{"formula": "Pb₃Ti₂SnO₉", "sg": "Pm, no. 6", "case": "(001)-plane biaxial strain: +0.75%", "xc": "r²SCAN0", "computed bandgap energy [eV]": 4.5}
{"formula": "HfZrSe₄S₂", "sg": "Pm, no. 6", "xc": "r²SCAN+rVV10", "computed bandgap energy [eV]": 0.7}
{"formula": "zinc-blende cadmium sulfide", "case": "2 GPa", "xc": "DFT (PBEsol)", "computed bandgap energy [eV]": 1.1, "measured": "CdS (sphalerite, F-43m) at ambient pressure: band gap 2.42 eV (298 K)"}
{"formula": "HgMg2S3", "sg": "P63mc", "xc": "r2SCAN meta-GGA", "computed bandgap energy [eV]": 1.5}
{"formula": "GaAl₄Sb₅", "sg": "Imm2, no. 44", "xc": "r²SCAN+rVV10", "computed bandgap energy [eV]": 1.3, "measured": "Al0.8Ga0.2Sb (alloy, F-43m): band gap 1.49 eV (300 K, cast ingot, p-type 8.6e17 to 2.8e18 cm-3, optical)"}
{"formula": "rock-salt calcium selenide", "case": "+0.75% uniaxial deformation along [001]", "xc": "GLLB-SC", "computed bandgap energy [eV]": 4.0, "measured": "unstrained CaSe (Fm-3m): band gap 3.85 eV"}
{"formula": "NaNbS₆", "sg": "Cc, no. 9", "xc": "HSE06 hybrid DFT", "computed bandgap energy [eV]": 2.5}
{"formula": "L12 scandium trialuminide", "xc": "DFT-LDA", "computed bandgap energy [eV]": 0.0}